| Formula | Symmetry | Case | experiment | Method | Remark | Result |
|---|---|---|---|---|---|---|
| Ca2MgNi3As4 | P-4m2 | - | - | r2SCAN meta-GGA | - | field gradient Vzz (Ca) 0.82 ×10²¹ V/m²; field gradient's asymmetry (Ca) 0.19; quadrupole coupling size (Ca) 0.807 MHz; highest NQR line (Ca) 0.172 MHz; field gradient Vzz (Mg) -0.02 ×10²¹ V/m² |
| wurtzite-stannite CdCu₂GeS₄ | No. 31 | - | volume = 19.85 Å³/atom (diffraction) | r2SCAN+D4 | - | volume 19.5 Å³ per atom |
| zinc-blende GaP | F-43m | N on P's site next to S on P's site | - | HSE06 hybrid DFT | the host may rearrange around N_P–S_P(-1) | binding energy (positive if they attract) (Fermi level at the conduction band's bottom) 0.71 eV |
| D023 Al₃Zr | No. 139 | - | - | r2SCAN meta-GGA | - | plasma energy (a) 4.8 eV; plasma energy (c) 3.5 eV |
| hexagonal MgEu₉B₂₀O₄₁S₂ | No. 176 | - | - | r2SCAN+rVV10 | - | volume 10.1 Å³ per atom |
| BaMgPd2 | R-3m | - | - | r2SCAN meta-GGA | - | mean Bader charge (Ba) 1.22 e; mean Bader charge (Mg) 1.43 e; mean Bader charge (Pd) -1.33 e |
| CoNiBe2 | Pmc21 | (021) surface | - | r2SCAN meta-GGA | - | surface energy 2.46 J/m² |
| rhombohedral cesium samarium thulium selenide (Cs₄Sm₃TmSe₈) | No. 166 | - | - | r2SCAN+rVV10 | - | electron mass (in the ab plane) 0.47 m_e; electron mass (along c) 0.61 m_e |
| monoclinic tantalum molybdenum carbide (Ta₂Mo₂C₃) | No. 12 | - | - | r2SCAN meta-GGA | - | energy of formation -0.46 eV per atom |
| cubic CmAs | No. 225 | - | - | r2SCAN+rVV10 | - | states at the Fermi level 0.082 per eV per atom |
| monoclinic indium aluminum arsenide (InAl₂As₃) | No. 9 | - | - | r2SCAN and r2SCAN+rVV10 | signs depend on the cell's orientation | electrons' part of the Pockels coefficient (r33) -2.59 pm/V; electrons' part of the Pockels coefficient (r21) -1.81 pm/V; electrons' part of the Pockels coefficient (r62) -1.82 pm/V; electrons' part of the Pockels coefficient (r11) 1.78 pm/V; electrons' part of the Pockels coefficient (r23) 1.27 pm/V; electrons' part of the Pockels coefficient (r42) 1.29 pm/V |
| cubic Ra(111) on a rhombohedral Bi₂Te₃(0001) substrate | - | - | - | r2SCAN+rVV10 | this method failed a lab check: work of separation | work of separation 2.36 J/m² |
| B11 AgTi | - | - | formation enthalpy = -3.199 kJ/mol (powder, direct synthesis calorimetry) | r2SCAN meta-GGA | - | energy of formation -0.03 eV per atom |
| orthorhombic titanium vanadium boride (TiVB₃) | No. 63 | - | - | r2SCAN meta-GGA | - | mean Bader charge (Ti) 1.54 e; mean Bader charge (V) 1.09 e; mean Bader charge (B) -0.88 e |
| orthorhombic intermetallic TaCo | No. 63 | - | - | r2SCAN meta-GGA | - | density 14.15 g/cm³; mean distance to the nearest neighbour 2.529 Å; lattice constant a 3.013 Å; lattice constant b 9.485 Å; lattice constant c 3.939 Å; mean distance from the Co site to its 11 nearest neighbours 2.654 Å |
| cubic intermetallic Li₂PdSn | No. 216 | - | - | r2SCAN+rVV10 | - | redness a* less yellowness b* -52 |